Values from experiment

## TmIn3 (Pm-3m, Z = 1, diffraction)
Experimental results
cell volume: 94.88 Å³, or 23.72 Å³ per atom

## Li5FeO4 (Pbca, Z = 8, diffraction)
Experimental results
cell volume: 777.8 Å³, or 9.72 Å³ per atom

## CO (cubic, P213, 8 atoms per cell)
Experimental results
cell volume: 179.4 Å³, or 22.43 Å³ per atom

## Zn10FeB8Rh18 (P4/mbm, 74 atoms per cell, diffraction)
Experimental results
cell volume: 897.6 Å³, or 12.13 Å³ per atom

## CdP2 (Pna21, 12 atoms per cell, diffraction)
Experimental results
cell volume: 276.9 Å³, or 23.07 Å³ per atom

## NaCdAsO4 (Pnma, 28 atoms per cell, 293 K, diffraction)
Experimental results
cell volume: 382.5 Å³, or 13.66 Å³ per atom

## Dy2Te4O11 (C2/c, Z = 4, diffraction)
Experimental results
cell volume: 979.2 Å³, or 14.40 Å³ per atom

## HoGa4Ni (Cmcm, 24 atoms per cell, diffraction)
Experimental results
cell volume: 402.1 Å³, or 16.76 Å³ per atom

## K3Fe2Se4 (Pnma, 36 atoms per cell, diffraction)
Experimental results
cell volume: 1013 Å³, or 28.14 Å³ per atom

## NaClO3 (P213, Z = 4)
Experimental results
cell volume: 284.5 Å³, or 14.23 Å³ per atom

## KMnP (P4/nmm, 6 atoms per cell, diffraction)
Experimental results
cell volume: 140.1 Å³, or 23.36 Å³ per atom

## CoSc (CsCl type, Pm-3m, Z = 1)
Experimental results
cell volume: 31.05 Å³, or 15.52 Å³ per atom

## C11H6Cl (P21/c, 72 atoms per cell, 110 K, diffraction)
Experimental results
cell volume: 754.6 Å³, or 10.48 Å³ per atom

## FeTe2ClO5 (P21/c, 72 atoms per cell, 291 K, diffraction)
Experimental results
cell volume: 1162 Å³, or 16.14 Å³ per atom

## Ta2Mg4O9 (Nb2Mn4O9 type, P-3c1, Z = 2)
Experimental results
cell volume: 327.4 Å³, or 10.91 Å³ per atom

## Eu2Mo3H2Se2O17 (P21/m, Z = 2, 293 K, diffraction)
Experimental results
cell volume: 694 Å³, or 13.35 Å³ per atom

## BaMnF4 (Cmc21, 24 atoms per cell, 255 K, diffraction)
Experimental results
cell volume: 382.4 Å³, or 15.93 Å³ per atom

## Ca3Mn2O7 (Ruddlesden-Popper type, I4/mmm, Z = 2)
Experimental results
cell volume: 266.2 Å³, or 11.09 Å³ per atom

## BaAl2O4 (P6322, Z = 2, diffraction)
Experimental results
cell volume: 205.9 Å³, or 14.70 Å³ per atom

## Ba (bcc, Im-3m, 2 atoms per cell)
Experimental results
cell volume: 126 Å³, or 62.99 Å³ per atom

## YPO4 (zircon, I41/amd, Z = 4)
Experimental results
cell volume: 285.7 Å³, or 11.90 Å³ per atom

## KCeO2 (α-NaFeO2 type, R-3m, hexagonal axes, 12 atoms per cell)
Experimental results
cell volume: 216.5 Å³, or 18.04 Å³ per atom

## Os3Be17 (Ru3Be17 type, Im-3, Z = 8)
Experimental results
cell volume: 1459 Å³, or 9.12 Å³ per atom

## CaC2 (Pn-3m, 12 atoms per cell, diffraction)
Experimental results
cell volume: 188.1 Å³, or 15.68 Å³ per atom